DFT results

ScNiSn (space group F-43m) / GGA-PBEsol / cell volume per atom 18.8 Å³/atom [experimental value: ScNiSn (Pnma): volume = 18.03 Å³/atom (diffraction)]
Rh2InSi (space group Pmmn) / r²SCAN / cell volume per atom 16.4 Å³/atom
Ce4CBr2Cl3 (space group C2/m) / r²SCAN+U / cell volume per atom 28.2 Å³/atom
CuMg3Ni2O6 (space group Cm) / r²SCAN+U / cell volume per atom 9.3 Å³/atom
ZnPbBi2 (space group P4/mmm) / GGA-PBEsol / cell volume per atom 26.7 Å³/atom
Sc2NbRu3 (space group Cmmm) / r²SCAN / cell volume per atom 16.1 Å³/atom
CaZn2N2 (space group P-3m1) / r²SCAN / cell volume per atom 12.2 Å³/atom
HfZrBi (space group I4/mmm) / PET-OMAD-S (machine-learned potential) / cell volume per atom 22.9 Å³/atom
Cs2ZnF5 (space group P4/mmm), (001)-plane biaxial strain: +2% / MACE-MPA-0 (machine-learned potential) / cell volume per atom 25.6 Å³/atom
SmBi3 (space group Pm-3m) / r²SCAN+rVV10 / cell volume per atom 30.0 Å³/atom
Y0.625Sc0.375AlO3 (space group Pnma), random solid solution / r²SCAN / cell volume per atom 9.9 Å³/atom
CoIr3 (space group Pm-3m) / r²SCAN / cell volume per atom 13.5 Å³/atom
Al2GaP2As (space group I4mm), (110)-plane biaxial strain: +1.5% / GGA-PBEsol / cell volume per atom 17.2 Å³/atom
Sc5AgS8 (space group F-43m) / SevenNet-l3i5 (machine-learned potential) / cell volume per atom 22.3 Å³/atom
Sc3As2S (space group P-3m1) / PET-MAD-S 1.6 (machine-learned potential) / cell volume per atom 19.6 Å³/atom
Cd2TlAlCl4 (space group Cm) / GGA-PBEsol / cell volume per atom 28.3 Å³/atom
Y4BS3 (space group R-3m) / r²SCAN+rVV10 / cell volume per atom 20.7 Å³/atom
Ni3Al (trinickel aluminide) (space group Cmmm) / PET-OMat-S (machine-learned potential) / cell volume per atom 11.3 Å³/atom
MnP-type tungsten phosphide / HSE06 / cell volume per atom 14.3 Å³/atom [experimental value: volume = 14.39 Å³/atom (diffraction)]
Ga2Al8As5P5 (space group P1) / HSE06 / cell volume per atom 21.7 Å³/atom
Mg4STe3 (space group P3m1) / HSE06 / cell volume per atom 30.7 Å³/atom
Mg3Pt3In2 (space group P63/mcm) / r²SCAN / cell volume per atom 18.8 Å³/atom
Zr2MnGa2 (space group P4/mbm) / r²SCAN / cell volume per atom 18.4 Å³/atom
Cr4CoNiB4 (space group Pmmm), (100)-plane biaxial strain: -1% / MACE-MPA-0 (machine-learned potential) / cell volume per atom 8.6 Å³/atom